Calculated properties

When PtHfS2Se2 (Pm) is calculated with r2SCAN+rVV10, the minimum optical phonon frequency ω_min at the Γ point (imaginary modes negative) is 68.66 cm⁻¹.
We ran GGA-PBEsol on TaKO3 (Pm-3m) (+0.75% biaxial strain in the (001) plane) and found that its minimum optical phonon frequency ω_min at the Γ point (imaginary modes negative) is -67.52 cm⁻¹.
When half-Heusler CoTiSb (at 2 GPa) is calculated with PET-OMAD-S (machine-learned potential), the minimum optical phonon frequency ω_min at the Γ point (imaginary modes negative) is 237.3 cm⁻¹, the κl,avg (300 K) is 19.28 W m⁻¹ K⁻¹ and the mean phonon thermal conductivity κph at 300 K, excluding phonon-isotope scattering is 19.65 W m⁻¹ K⁻¹. Experimentally, CoTiSb (half-Heusler, F-43m) at ambient pressure has a thermal conductivity of 24 W/(m K) (298 K).
When fluorite-type LaH2 (Fm-3m) (+1% biaxial strain in the (001) plane) is calculated with r²SCAN, the minimum optical phonon frequency ω_min at the Γ point (imaginary modes negative) is 796.4 cm⁻¹, the ab-plane electron-phonon resistivity at 300 K is 22.77 micro-ohm cm, the ρc (phonon-limited, 300 K) is 21.45 micro-ohm cm, the λ is 0.263 and the mean free path le of conduction electrons at 300 K is 7.927 nm. Experimentally, unstrained LaH2 (Fm-3m) has a resistivity of 30 μΩ cm (295 K).
When AlBaSi (P-6m2) (-1.5% biaxial strain in the (0001) plane, other dimensions held) is calculated with GGA-PBEsol, the minimum optical phonon frequency ω_min at the Γ point (imaginary modes negative) is 114.0 cm⁻¹.
When wurtzite BP (P63mc) is calculated with GGA-PBEsol, the minimum optical phonon frequency ω_min at the Γ point (imaginary modes negative) is 209.6 cm⁻¹, the κl,avg (300 K) is 432.9 W m⁻¹ K⁻¹, the lattice thermal conductivity perpendicular to the c axis at 300 K is 465.1 W m⁻¹ K⁻¹, the lattice contribution to the c-axis thermal conductivity at 300 K is 368.4 W m⁻¹ K⁻¹ and the mean phonon thermal conductivity κph at 300 K, excluding phonon-isotope scattering is 472.2 W m⁻¹ K⁻¹. Experiment gives BP (F-43m) a thermal conductivity of 540 W/(m K). Experiment gives BP (zincblende, F-43m) a thermal conductivity of 4.6 W/(cm K).
We ran r²SCAN on fluorite-type In2Au (+1% biaxial strain in the (111) plane) and found that its minimum optical phonon frequency ω_min at the Γ point (imaginary modes negative) is 112.0 cm⁻¹, its ab-plane electron-phonon resistivity at 300 K is 8.201 micro-ohm cm, its ρc (phonon-limited, 300 K) is 8.440 micro-ohm cm, its λ is 0.428 and its mean free path le of conduction electrons at 300 K is 14.47 nm. Measurements on unstrained In2Au (Fm-3m) find a resistivity of 8 μΩ cm (295 K, quoted from Jan et al.) and a resistivity of 6.3 μΩ cm (273 K).
When magnesite (MgCO3) (R-3c) (-1% biaxial strain in the (0001) plane) is calculated with GGA-PBEsol, the minimum optical phonon frequency ω_min at the Γ point (imaginary modes negative) is 213.7 cm⁻¹, the κl,avg (300 K) is 16.88 W m⁻¹ K⁻¹, the lattice thermal conductivity perpendicular to the c axis at 300 K is 16.82 W m⁻¹ K⁻¹, the lattice contribution to the c-axis thermal conductivity at 300 K is 17.00 W m⁻¹ K⁻¹ and the mean phonon thermal conductivity κph at 300 K, excluding phonon-isotope scattering is 17.20 W m⁻¹ K⁻¹. As measured, unstrained MgCO3 (R-3c) has a thermal conductivity of 7.32 W/(m K) (polycrystal, 99% dense, 308 K, steady state). As measured, unstrained MgCO3 (magnesite, R-3c) has a thermal conductivity of 5.83 W/(m K) and a thermal conductivity of 5.82 W/(m K) (298 K, natural).
When δ′-NbN (P63/mmc) (+1% biaxial strain in the (0001) plane) is calculated with PET-MAD-S 1.6 (machine-learned potential), the minimum optical phonon frequency ω_min at the Γ point (imaginary modes negative) is 166.2 cm⁻¹.
We ran r²SCAN on L12 YPt3 (Pm-3m) and found that its minimum optical phonon frequency ω_min at the Γ point (imaginary modes negative) is 118.3 cm⁻¹.
When WC-type MoP (-0.5% uniaxial strain along [11-20]) is calculated with PET-OMAD-S (machine-learned potential), the minimum optical phonon frequency ω_min at the Γ point (imaginary modes negative) is 398.7 cm⁻¹.
We ran PET-MAD-S 1.6 (machine-learned potential) on TiZr2N (P63/mmc) and found that its minimum optical phonon frequency ω_min at the Γ point (imaginary modes negative) is 50.42 cm⁻¹.
When AlPt (R-3m) is calculated with r²SCAN, the minimum optical phonon frequency ω_min at the Γ point (imaginary modes negative) is 164.6 cm⁻¹.
We ran DFT-LDA on Pd3Sc (Pm-3m) (on the lattice of TiPd3) and found that its minimum optical phonon frequency ω_min at the Γ point (imaginary modes negative) is 162.1 cm⁻¹.
We ran r²SCAN on GaAgPtRu (F-43m) (on the lattice of RuPtAgAl) and found that its minimum optical phonon frequency ω_min at the Γ point (imaginary modes negative) is 131.4 cm⁻¹, its λ is 0.421 and its mean free path le of conduction electrons at 300 K is 5.058 nm.
When Al4P3As (R3m) is calculated with GFN1-xTB (tight binding), the minimum optical phonon frequency ω_min at the Γ point (imaginary modes negative) is 55.46 cm⁻¹.